Formula, Space group, System, Theory, Remark, Result, experiment
rhombohedral BiAu3I6, R3, -, r²SCAN+rVV10, -, ρ 6.77 g/cm^3; energy relative to competing phases 52 meV per atom; atomization energy per atom 2.44 eV/atom, -
monoclinic N3S4Cl, P2_1/m, -, r²SCAN+D4, -, net spin moment 0.00 Bohr magnetons per atom, -
orthorhombic Rb2NaAg2O4, Cmcm, -, DFT-r2SCAN, -, heat of formation -0.89 eV/atom, -
Ru2GeTi, P4/mmm, -, DFT-PBEsol, -, volume per atom 13.8 Å³ per atom, -
trigonal TiW3Al2C2, P3m1, -, PET-OMat-S (machine-learned potential), -, K0 184 GPa, -
cubic ordered AlAs0.25P0.75, P-43m, -, DFT-PBEsol, -, lowest zone-center optical phonon frequency (negative if imaginary) 113.5 1/cm; signed birefringence (nε − nω) 0.000, -
"negatively charged NV center in diamond at a strain of (−1%, −1%, 0%)", -, -, PBE, -, ZPL position 1.999 eV; electron–phonon coupling strength (Huang–Rhys factor S) 2.21; permanent dipole moment change Δμz 3.06 D, -
MoSeS, P3m1, -, r²SCAN+D4, -, E_exf 19.7 meV Å⁻², -
LuZnF5, I-4, -, DFT-r2SCAN, -, volume per atom 15.9 Å³ per atom, -
cubic zinc thioindate, -, -, r²SCAN+rVV10, -, lowest optical phonon frequency at Γ 52 1/cm; max. Gamma-point phonon frequency (incl. LO/TO splitting) 363 1/cm, -
VFe2In, Fm-3m, on the lattice of VFe2Al, DFT-PBEsol, -, mean carrier speed at the Fermi energy 1.821 10⁵ m/s; largest atomic spin magnetic moment 0.000 μB, -
tetragonal HoPd5Ge, P4/mmm, -, "PBEsol, Reuss's bound at 300 K", -, PBEsol Reuss bulk modulus KR at room temperature 145.6 GPa, -
rhombohedral ordered GaTe0.5Se0.5, R3m, "2D slab, 3 layers", PBE+D3(BJ), -, energy of cleavage 0.33 J/m2, -
monoclinic LuGeF7, P2_1, -, DFT-HSE06, -, calculated band gap 8.28 eV, -
rhombohedral MgBr2 (magnesium dibromide), R-3m, -, r²SCAN+rVV10, -, ρ 3.84 g/cm^3; energy relative to competing phases -928 meV per atom; atomization energy per atom 3.30 eV/atom, "MgBr2 (P-3m1): density 3.72 g/cm³ (given as specific gravity), cohesive energy 214 kcal/mol (298 K)"
ZnSnN2, Pca21, "(100) surface, 8.9 Å film", DFT-r2SCAN, doubtful: it includes the strain energy of another functional's geometry, surface energy per unit area 1.31 J/m2, -
tetragonal CeCo2Be2, I4/mmm, -, DFT-PBE, -, ρ 6.96 g/cm^3; atomization energy per atom 4.57 eV/atom; Fermi-level density of states 0.52 per eV per atom, -
rhombohedral Li2TaSbO6, R3, -, DFT-r2SCAN, -, volume per atom 10.4 Å³ per atom, -
tetragonal MoO (molybdenum(II) oxide), P4_2/mmc, -, r²SCAN+U, -, heat of formation -1.36 eV/atom, -
rhombohedral KPtSc2Te6, R-3m, -, rev-vdW-DF2, -, net spin moment 0.00 Bohr magnetons per atom, -
tetragonal YPdSb2, P4/nmm, no spin, DFT-r2SCAN, -, K0 74 GPa, -
monoclinic La2W2C3, C2/m, -, DFT-r2SCAN, -, ρ 9.79 g/cm^3; energy relative to competing phases 24 meV per atom; atomization energy per atom 6.90 eV/atom; Fermi-level density of states 0.33 per eV per atom, -
alpha-elemental tantalum, -, -, PET-OMAD-S (machine-learned potential), -, "speed of sound (longitudinal, polycrystalline) 3.528 km/s; vt (polycrystal) 1.230 km/s; θD^el 159.9 K", "longitudinal speed of sound 4162 m/s (isotropic, derived from tabulated elastic moduli), transverse speed of sound 2036 m/s (293 K), Debye temperature 240 K (calorimetric, limit at 0 K)"
D022 tantalum trialuminide, I4/mmm, -, DFT-PBE, -, volume per atom 16.0 Å³ per atom, "volume 15.75 Å³/atom (293 K, diffraction)"